Ba2Cu2SbP (P-6m2)
functional: r²SCAN+rVV10
V/N: 26 Å3/atom

AgAu6Ga (P4/mmm)
functional: r2SCAN meta-GGA
V/N: 17 Å3/atom

Pd2Si (P63/mmc), pressure: 15 GPa
functional: PET-OMAD-S (machine-learned potential)
V/N: 13 Å3/atom
observed: Pd2Si (P-62m) at ambient pressure: volume = 13.94 Å³/atom (diffraction)

Sr3Zn4Si2 (C2/m), (001) biaxial strain, ε = +1.5%
functional: DFT (PBEsol)
V/N: 24 Å3/atom

Mg2SiO4 (P-3m1), (0001) biaxial strain, ε = -1.6%
functional: DFT (PBEsol)
V/N: 10 Å3/atom
observed: unstrained Mg2SiO4 (Pnma): volume = 10.33 Å³/atom (298 K, diffraction)

Cd2HgSTe2 (Imm2)
functional: DFT (PBEsol)
V/N: 31 Å3/atom

VSiTe (P4/nmm)
functional: r²SCAN+rVV10
V/N: 19 Å3/atom

ZrSn3O8 (Cm)
functional: HSE06 hybrid DFT
V/N: 14 Å3/atom

PuRuF6 (P-1)
functional: r2SCAN meta-GGA
V/N: 14 Å3/atom

chalcopyrite ZnSiP2 (I-42d)
functional: PET-OMAD-S+D3(BJ) (machine-learned potential)
V/N: 18 Å3/atom

NiIr2 (Immm)
functional: r2SCAN meta-GGA
V/N: 13 Å3/atom

In2S3 (C2/m)
functional: r²SCAN+rVV10
V/N: 23 Å3/atom
observed: In2S3 (R-3c): volume = 21.83 Å³/atom (diffraction)

CdSe (I-43m)
functional: DFT (PBEsol)
V/N: 36 Å3/atom
observed: CdSe (P63mc): volume = 28.05 Å³/atom (diffraction)

4Hb-TaSe2 (P63/mmc), (10-10) biaxial strain, ε = -1.2%
functional: r²SCAN+D3(BJ)
V/N: 21 Å3/atom
observed: unstrained TaSe2 (P63/mmc): volume = 21.67 Å³/atom (diffraction)

CuPdSi2O6 (Pmma)
functional: r²SCAN+U+rVV10
V/N: 12 Å3/atom

K2Hg2Te2Se (C2/m)
functional: r²SCAN+rVV10
V/N: 34 Å3/atom